DFT results

crystal; space group; case; method; result; measured
Co3Ir3Mo2; Amm2; -; r²SCAN; "energy above hull 81 meV/atom; cohesive energy 5.99 eV/atom; states at Fermi level 0.61 per eV per atom; unenhanced Sommerfeld coefficient 11.60 mJ/(mol K²); density 14.84 g/cm³; formation energy with spin-orbit coupling -0.142 eV/atom"; -
CaFe2PSi; I4mm; (100) surface, film 5.8 angstroms in thickness; PBEsol+DMFT; electronic heat capacity coefficient γ 74.40 mJ/(mol K²); -
MgO3V; Cmcm; -; r2SCAN+U; "volume at 300 K 13.99 Å³/atom; density at 300 K 2.93 g/cm³; static bulk modulus 120 GPa; bulk modulus at 0 K 116 GPa; bulk modulus at 300 K 116 GPa; heat capacity at constant pressure at 300 K 89.5 J/(mol K)"; MgO3V (Cmmm): volume 13.88 Å³/atom (diffraction)
BaCu2F8Rh; C2/m; -; r²SCAN; "energy above hull 153 meV/atom; cohesive energy 4.11 eV/atom; states at Fermi level 0.51 per eV per atom; unenhanced Sommerfeld coefficient 14.4 mJ/(mol K²); density 4.99 g/cm³"; -
Ni2PtRh; I-4m2; (100) surface, film 3.6 angstroms in thickness; PBEsol+DMFT; electronic heat capacity coefficient γ 54.64 mJ/(mol K²); -
Sc5CoGa4; P4/mmm; -3% biaxial strain in the (001) plane; PBEsol+DMFT; electronic heat capacity coefficient γ 16.91 mJ/(mol K²); -
FeGa3Nb2; P63/mmc; (10-10) surface, film 13.1 angstroms in thickness; PBEsol+DMFT; electronic heat capacity coefficient γ 18.000 mJ/(mol K²); -
TlAgMn2Br8; P-3; -; r2SCAN+U+rVV10; "energy above hull 122 meV/atom; states at Fermi level 0.17 per eV per atom; unenhanced Sommerfeld coefficient 4.7 mJ/(mol K²); density 4.98 g/cm³; formation energy with spin-orbit coupling -0.757 eV/atom"; -